{"compound": "KScTe2", "space_group": "R3m", "method": "r2SCAN meta-GGA", "cell length a [angstrom]": 4.288, "lattice constant c [angstrom]": 24.71, "ρ [g/cm³]": 4.296, "mean nearest-neighbour distance [angstrom]": 3.094, "average distance d_avg from K to the 6 nearest atoms [angstrom]": 3.511}
{"compound": "HfTiWGe6", "space_group": "P2", "method": "r2SCAN meta-GGA", "cell length a [angstrom]": 4.947, "cell length b [angstrom]": 6.777, "lattice constant c [angstrom]": 4.955}
{"compound": "WMo5N6", "space_group": "R32", "system": "Zr at the Mo position (ZrMo) (site 1 of 3), substituted fraction x = 1/20", "method": "r2SCAN meta-GGA", "cell length a [angstrom]": 4.971, "lattice constant c [angstrom]": 17.12, "⟨d⟩ from the doped site to its 6 NNs [angstrom]": 2.237, "volumetric strain based on volume per atom [%]": 0.792}
{"compound": "Zr3NbAl2C2", "space_group": "P3m1", "system": "+2% (0001) biaxial strain", "method": "r2SCAN meta-GGA", "cell length a [angstrom]": 3.323, "lattice constant c [angstrom]": 14.22, "ρ [g/cm³]": 5.427, "mean nearest-neighbour distance [angstrom]": 2.454, "shortest center-to-vertex distance in the C coordination polyhedron [angstrom]": 2.238, "maximum first-shell bond length around carbon [angstrom]": 2.309}
{"compound": "orthorhombic AgCNS", "method": "r2SCAN meta-GGA", "cell length a [angstrom]": 6.938, "cell length b [angstrom]": 11.25, "lattice constant c [angstrom]": 4.109, "ρ [g/cm³]": 3.437, "mean nearest-neighbour distance [angstrom]": 1.541, "experimental value": "a = 7.043, b = 11.219, c = 4.083 Å (diffraction, on the paper's own axes); AgCNS (C2/c): density = 3.746 g/cm³"}
{"compound": "TaNbCo3Al3", "space_group": "P4mm", "method": "DFT (PBEsol)", "cell length a [angstrom]": 3.835, "lattice constant c [angstrom]": 7.401, "ρ [g/cm³]": 8.109, "mean nearest-neighbour distance [angstrom]": 2.495, "average distance d_avg from Ta to the 4 nearest atoms [angstrom]": 2.408}
{"compound": "olivine-type Cd2GeO4", "space_group": "Pnma", "method": "HSE06 hybrid DFT", "cell length a [angstrom]": 11.241, "cell length b [angstrom]": 6.602, "lattice constant c [angstrom]": 5.210, "experimental value": "a = 11.12, b = 6.57, c = 5.19 Å (diffraction, on the paper's own axes)"}
{"compound": "SrCu2O2", "space_group": "I41/amd", "method": "B3LYP", "cell length a [angstrom]": 5.618, "lattice constant c [angstrom]": 9.802, "experimental value": "a = 5.48 Å (single crystal, X-ray diffraction)"}